When BaPt₄Al₄ (#87) is calculated with r²SCAN, the cell volume per atom is 20 Å³ per atom.
We ran r2SCAN+rVV10 on KNa₄GeAs₃ (#62) and found that its cell volume per atom is 26 Å³ per atom. Experimentally, it has a volume of 26.69 Å³/atom (diffraction).